Calculated properties

According to r²SCAN, harmonic, ScCo3SiC [P6/mmm, hexagonal] has a band-edge frequency ratio f_upper/f_lower of the first phononic bandgap calculated with r2SCAN (1 if no gap exists) of 1.05, an E_ZPE (r2SCAN) of 56.4 meV/atom and a r2SCAN vibrational entropy at 298 K of 126.6 J/(mol K). According to r²SCAN, harmonic, NaB3N [P-3m1, trigonal] has a band-edge frequency ratio f_upper/f_lower of the first phononic bandgap calculated with r2SCAN (1 if no gap exists) of 1.16, an E_ZPE (r2SCAN) of 113.9 meV/atom and a r2SCAN vibrational entropy at 298 K of 52.0 J/(mol K). According to r²SCAN, harmonic, Ta2Ru4CuGe [P4/mmm, tetragonal] (element: Ge) has a band-edge frequency ratio f_upper/f_lower of the first phononic bandgap calculated with r2SCAN (1 if no gap exists) of 1, an E_ZPE (r2SCAN) of 31.9 meV/atom, a r2SCAN vibrational entropy at 298 K of 254.4 J/(mol K), a centroid of the Ge-projected phonon DOS calculated with r2SCAN of 181 cm^-1, a r²SCAN average force constant of germanium of 147 N/m and a one-dimensional root-mean-square displacement of germanium at 0 K from r2SCAN of 0.0373 angstrom. At the r²SCAN, harmonic level, TaW7 [P4/mmm, tetragonal] shows a band-edge frequency ratio f_upper/f_lower of the first phononic bandgap calculated with r2SCAN (1 if no gap exists) of 1, an E_ZPE (r2SCAN) of 30.6 meV/atom and a r2SCAN vibrational entropy at 298 K of 257.6 J/(mol K). At the r²SCAN, harmonic level, OsIr3Al4 [Im-3m, cubic] shows a band-edge frequency ratio f_upper/f_lower of the first phononic bandgap calculated with r2SCAN (1 if no gap exists) of 1.5, an E_ZPE (r2SCAN) of 44.2 meV/atom and a r2SCAN vibrational entropy at 298 K of 208.0 J/(mol K). At the r²SCAN, harmonic level, cesium scandium molybdate (CsScMo2O8) [P-3m1, trigonal] shows a band-edge frequency ratio f_upper/f_lower of the first phononic bandgap calculated with r2SCAN (1 if no gap exists) of 1.34, an E_ZPE (r2SCAN) of 66.1 meV/atom and a r2SCAN vibrational entropy at 298 K of 311 J/(mol K). At the r²SCAN, harmonic level, ZnSc4N3 [P6_3/mmc, hexagonal] shows a band-edge frequency ratio f_upper/f_lower of the first phononic bandgap calculated with r2SCAN (1 if no gap exists) of 1, an E_ZPE (r2SCAN) of 59.7 meV/atom and a r2SCAN vibrational entropy at 298 K of 166.4 J/(mol K). According to r²SCAN, harmonic, MnCo3Ge2 [P-3m1, trigonal] has a band-edge frequency ratio f_upper/f_lower of the first phononic bandgap calculated with r2SCAN (1 if no gap exists) of 1, an E_ZPE (r2SCAN) of 37.5 meV/atom and a r2SCAN vibrational entropy at 298 K of 168.0 J/(mol K). According to r²SCAN, harmonic, orthorhombic bismuth metasilicate (Bi2SiO5) [Cmc2_1, orthorhombic] has a band-edge frequency ratio f_upper/f_lower of the first phononic bandgap calculated with r2SCAN (1 if no gap exists) of 1.27, an E_ZPE (r2SCAN) of 68.2 meV/atom and a r2SCAN vibrational entropy at 298 K of 183.2 J/(mol K). According to r²SCAN, harmonic, β-lithium stannate (Li2SnO3) (element: Li) has a band-edge frequency ratio f_upper/f_lower of the first phononic bandgap calculated with r2SCAN (1 if no gap exists) of 1, an E_ZPE (r2SCAN) of 64.9 meV/atom, a r2SCAN vibrational entropy at 298 K of 111.0 J/(mol K), a centroid of the Li-projected phonon DOS calculated with r2SCAN of 301 cm^-1, a r²SCAN average force constant of lithium of 43 N/m and a one-dimensional root-mean-square displacement of lithium at 0 K from r2SCAN of 0.0993 angstrom. At the r²SCAN+rVV10, harmonic level, Ag2HgGeSe3S [P1] shows a band-edge frequency ratio f_upper/f_lower of the first phononic bandgap calculated with r2SCAN (1 if no gap exists) of 1.07, an E_ZPE (r2SCAN) of 25.4 meV/atom and a r2SCAN vibrational entropy at 298 K of 345.6 J/(mol K). According to r²SCAN, harmonic, BaSr2Ti2O7 [I4/mmm, tetragonal] has a band-edge frequency ratio f_upper/f_lower of the first phononic bandgap calculated with r2SCAN (1 if no gap exists) of 1, an E_ZPE (r2SCAN) of 55.7 meV/atom and a r2SCAN vibrational entropy at 298 K of 276 J/(mol K). At the r²SCAN, harmonic level, Zn3BeO4 [I-42m, tetragonal] shows a band-edge frequency ratio f_upper/f_lower of the first phononic bandgap calculated with r2SCAN (1 if no gap exists) of 1.46, an E_ZPE (r2SCAN) of 72.2 meV/atom and a r2SCAN vibrational entropy at 298 K of 144.0 J/(mol K). At the r²SCAN, harmonic level, Sc3PtZn2 [P-3m1, trigonal] (element: Pt) shows a band-edge frequency ratio f_upper/f_lower of the first phononic bandgap calculated with r2SCAN (1 if no gap exists) of 1.05, an E_ZPE (r2SCAN) of 28.0 meV/atom, a r2SCAN vibrational entropy at 298 K of 221.4 J/(mol K), a centroid of the Pt-projected phonon DOS calculated with r2SCAN of 66 cm^-1, a r²SCAN average force constant of platinum of 57 N/m and a one-dimensional root-mean-square displacement of platinum at 0 K from r2SCAN of 0.0384 angstrom. At the r²SCAN, harmonic level, Os5Pt [Cmmm, orthorhombic] shows a band-edge frequency ratio f_upper/f_lower of the first phononic bandgap calculated with r2SCAN (1 if no gap exists) of 1, an E_ZPE (r2SCAN) of 26.6 meV/atom and a r2SCAN vibrational entropy at 298 K of 211.2 J/(mol K). According to r²SCAN, harmonic, Mg4AgZn [I422] has a band-edge frequency ratio f_upper/f_lower of the first phononic bandgap calculated with r2SCAN (1 if no gap exists) of 1, an E_ZPE (r2SCAN) of 30.2 meV/atom and a r2SCAN vibrational entropy at 298 K of 204.0 J/(mol K). According to r²SCAN+rVV10, harmonic, Sc2BiO [P4/nmm, tetragonal] has a band-edge frequency ratio f_upper/f_lower of the first phononic bandgap calculated with r2SCAN (1 if no gap exists) of 1.03, an E_ZPE (r2SCAN) of 41.0 meV/atom and a r2SCAN vibrational entropy at 298 K of 119.2 J/(mol K). At the r²SCAN, harmonic level, HfV4O12 [P21] shows a band-edge frequency ratio f_upper/f_lower of the first phononic bandgap calculated with r2SCAN (1 if no gap exists) of 1.05, an E_ZPE (r2SCAN) of 75.4 meV/atom and a r2SCAN vibrational entropy at 298 K of 343 J/(mol K). According to r²SCAN, harmonic, BaMg2F6 [P4/mmm, tetragonal] has a band-edge frequency ratio f_upper/f_lower of the first phononic bandgap calculated with r2SCAN (1 if no gap exists) of 1.21, an E_ZPE (r2SCAN) of 50.1 meV/atom and a r2SCAN vibrational entropy at 298 K of 216.0 J/(mol K). At the harmonic phonons (r²SCAN, with PBEsol+U's Born charges) level, γ-nickel(II) orthosilicate (Ni2SiO4) shows a band-edge frequency ratio f_upper/f_lower of the first phononic bandgap calculated with r2SCAN (1 if no gap exists) of 1.03, an E_ZPE (r2SCAN) of 81.1 meV/atom, a r2SCAN vibrational entropy at 298 K of 102.2 J/(mol K) and a Cv (r2SCAN, harmonic, T = 298 K) of 121.1 J/(mol K). In experiments on it, the heat capacity is 120.8 J/(mol K) (298.15 K, evaluated compilation). In experiments on Ni2SiO4 (olivine, Pnma), the standard entropy is 128.1 J/(mol K) (298 K). At the harmonic phonons (r²SCAN, with PBEsol's Born charges) level, Gd3SbO7 [Cmcm, orthorhombic] shows a band-edge frequency ratio f_upper/f_lower of the first phononic bandgap calculated with r2SCAN (1 if no gap exists) of 1.01, an E_ZPE (r2SCAN) of 60.3 meV/atom, a r2SCAN vibrational entropy at 298 K of 244 J/(mol K) and a Cv (r2SCAN, harmonic, T = 298 K) of 218 J/(mol K). At the r²SCAN+rVV10, harmonic level, CsCdAs [P4/nmm, tetragonal] shows a band-edge frequency ratio f_upper/f_lower of the first phononic bandgap calculated with r2SCAN (1 if no gap exists) of 1.22, an E_ZPE (r2SCAN) of 17.5 meV/atom and a r2SCAN vibrational entropy at 298 K of 142.2 J/(mol K). At the r²SCAN, harmonic level, rock-salt ZnO [Fm-3m] shows a band-edge frequency ratio f_upper/f_lower of the first phononic bandgap calculated with r2SCAN (1 if no gap exists) of 1, an E_ZPE (r2SCAN) of 50.1 meV/atom and a r2SCAN vibrational entropy at 298 K of 46.8 J/(mol K). Measurements on ZnO (P63mc) find a standard entropy of 43.67 J/(mol K) (298 K). According to r²SCAN, harmonic, IrPS [Pmn2_1, orthorhombic] has a band-edge frequency ratio f_upper/f_lower of the first phononic bandgap calculated with r2SCAN (1 if no gap exists) of 1.28, an E_ZPE (r2SCAN) of 56.3 meV/atom and a r2SCAN vibrational entropy at 298 K of 61.8 J/(mol K). According to r²SCAN, harmonic, Zr5Ge2Bi2 [Cmce, orthorhombic] has a band-edge frequency ratio f_upper/f_lower of the first phononic bandgap calculated with r2SCAN (1 if no gap exists) of 1, an E_ZPE (r2SCAN) of 27.5 meV/atom and a r2SCAN vibrational entropy at 298 K of 325.8 J/(mol K). At the r²SCAN, harmonic level, VCoSi [Pnma] shows a band-edge frequency ratio f_upper/f_lower of the first phononic bandgap calculated with r2SCAN (1 if no gap exists) of 1.33, an E_ZPE (r2SCAN) of 53.5 meV/atom and a r2SCAN vibrational entropy at 298 K of 63.0 J/(mol K). At the r²SCAN+rVV10, harmonic level, InSe3 [P1, triclinic] (remark: relaxed again to a b axis 6% shorter than its try's) shows a band-edge frequency ratio f_upper/f_lower of the first phononic bandgap calculated with r2SCAN (1 if no gap exists) of 1.26, an E_ZPE (r2SCAN) of 24.3 meV/atom and a r2SCAN vibrational entropy at 298 K of 169.6 J/(mol K). At the r²SCAN, harmonic level, BaLaScZrO6 [C2/m, monoclinic] shows a band-edge frequency ratio f_upper/f_lower of the first phononic bandgap calculated with r2SCAN (1 if no gap exists) of 1.18, an E_ZPE (r2SCAN) of 55.2 meV/atom and a r2SCAN vibrational entropy at 298 K of 234 J/(mol K). At the r²SCAN, harmonic level, BaLaPd2 [Pmmn] shows a band-edge frequency ratio f_upper/f_lower of the first phononic bandgap calculated with r2SCAN (1 if no gap exists) of 1, an E_ZPE (r2SCAN) of 14.5 meV/atom and a r2SCAN vibrational entropy at 298 K of 204.0 J/(mol K). According to r²SCAN, harmonic, MnPd2 [Pnma, orthorhombic] has a band-edge frequency ratio f_upper/f_lower of the first phononic bandgap calculated with r2SCAN (1 if no gap exists) of 1, an E_ZPE (r2SCAN) of 27.9 meV/atom and a r2SCAN vibrational entropy at 298 K of 105.0 J/(mol K). According to r²SCAN, harmonic, In3Zr4SnTe4 [P-42m] has a band-edge frequency ratio f_upper/f_lower of the first phononic bandgap calculated with r2SCAN (1 if no gap exists) of 1, an E_ZPE (r2SCAN) of 24.0 meV/atom and a r2SCAN vibrational entropy at 298 K of 463 J/(mol K). At the r²SCAN+rVV10, harmonic level, Ge3Sb2O9 [P6_3/m, hexagonal] shows a band-edge frequency ratio f_upper/f_lower of the first phononic bandgap calculated with r2SCAN (1 if no gap exists) of 1.12, an E_ZPE (r2SCAN) of 70.4 meV/atom and a r2SCAN vibrational entropy at 298 K of 312 J/(mol K).